Computed values

Within DFT-r2SCAN, NaHgPO4 (Cmcm) is found to have a calculated band gap of 2.20 eV.
VSbO3 (R-3) was studied in DFT-HSE06, where its calculated band gap equals 2.54 eV.
CaCuInP2 (P3m1) was studied in DFT-HSE06, where its calculated band gap equals 0.65 eV.
Experiment gives GeS2 (phase not stated) a band gap of 3.4 eV. Within DFT-HSE06, germanium disulphide (GeS2) (Pmc21) is found to have a calculated band gap of 2.47 eV.
ordered Ga0.5Al0.5Sb (P-4m2) (ε_biax = +2.25% in the (001) plane, all other strains zero) was studied in DFT (LDA) (remark: doubtful: the gap is so narrow that the bands may be crossed or inverted), where its calculated band gap equals 0.06 eV.
SrEr2O4 (Pnma) was studied in DFT-HSE06 (remark: 4f levels left out), where its calculated band gap equals 5.35 eV.
In the lab, Cs2NaBiCl6 (Fm-3m) shows an optical gap of 3.1 eV (powder, diffuse reflectance). caesium sodium bismuth chloride (Cs2NaBiCl6) (Fm-3m) was studied in DD-r²SCANH with spin-orbit coupling, where its calculated band gap equals 5.17 eV.
Experiment gives ZnTe (F-43m) a band gap of 2.39 eV (2 K). Within DFT-r2SCAN, zinc telluride (ZnTe) (F-43m) is found to have a calculated band gap of 1.86 eV.
Within DFT-r2SCAN, aluminogermanate sodalite Na4Al3Ge3O12I is found to have a calculated band gap of 4.16 eV.
In the lab, Rb3Sb (β, cubic) shows a band gap of 1.0 eV. Within DFT-r2SCAN, hexagonal Rb3Sb (P63/mmc) is found to have a calculated band gap of 0.45 eV.
Within r²SCAN+rVV10, Na2PdH4 (I4/mmm) is found to have a calculated band gap of 2.46 eV.
Within DFT-HSE06, BaZr(AsO4)2 (C2/m) is found to have a calculated band gap of 5.74 eV.
orthorhombic silicon(IV) sulfide was studied in RPBE, where its calculated band gap equals 2.72 eV.
Mg3AuGa5 (P-62m) was studied in DFT-r2SCAN, where its calculated band gap equals 0.00 eV.
Ac2MnFeO6 (C2/m) was studied in r²SCAN+U, where its calculated band gap equals 1.15 eV.
Within HSE06@PBE, a sheet of Sb2Se2Te is found to have a calculated band gap of 1.26 eV.
LiZnNb3O9 (Cc) was studied in DFT-HSE06, where its calculated band gap equals 4.28 eV.
Within DFT-r2SCAN, Li3Pd (Pm-3n) is found to have a calculated band gap of 0.00 eV.
Within r²SCAN+D4, N3S3F3 (R-3) is found to have a calculated band gap of 4.41 eV.
Experimentally, unstrained AlP (F-43m) has a band gap of 2.45 eV (300 K, indirect). Within WC, zinc blende aluminum monophosphide (F-43m) (biaxially strained by -2% in the (001) plane) is found to have a calculated band gap of 1.28 eV.
Within DFT-PBE, PbTiS3 (P4mm) (remark: doubtful: the gap is so narrow that the bands may be crossed or inverted) is found to have a calculated band gap of 0.07 eV.
Within DFT (LDA), TiMoSiC (P63mc) (constrained to the TiMoAlC lattice) is found to have a calculated band gap of 0.00 eV.
Within PBE0, Hf3Zr3Ti2O16 (C2) is found to have a calculated band gap of 5.79 eV.
As measured, SiC (4H, P63mc) has a band gap of 3.2 eV (scanning tunnelling spectroscopy). Within DFT-HSE06, carborundum (SiC) (Pbam) is found to have a calculated band gap of 3.33 eV.
GeSi3C3Sn(11-20) surface (P3m1) (film thickness 8.4 Å) was studied in DFT-PBEsol, where its calculated band gap equals 0.00 eV.
Within DFT-HSE06, calcite-type gallium orthoborate is found to have a calculated band gap of 6.26 eV.
ZrAu3 (Pmmn) was studied in DFT-r2SCAN, where its calculated band gap equals 0.00 eV.
Ga2(PO4)F3 (R3) was studied in DFT-HSE06, where its calculated band gap equals 5.58 eV.
B2NP (P3m1) (biaxially strained by +1.5% in the (0001) plane) was studied in PBE0, where its calculated band gap equals 2.18 eV.
Within GW (G0W0@PBE), InGaAlP3 (P3m1) (+0.8% [0001] uniaxial strain) is found to have a calculated band gap of 1.83 eV.
Experiment gives MgGeN2 (Pna21) a band gap of 4.28 eV (film, optical transmittance). magnesium germanium nitride (MgGeN2) (P3m1) was studied in GW (G0W0@PBE), where its calculated band gap equals 1.29 eV.
Within DFT-HSE06, LaAg2GaS4 (I-42m) is found to have a calculated band gap of 1.15 eV.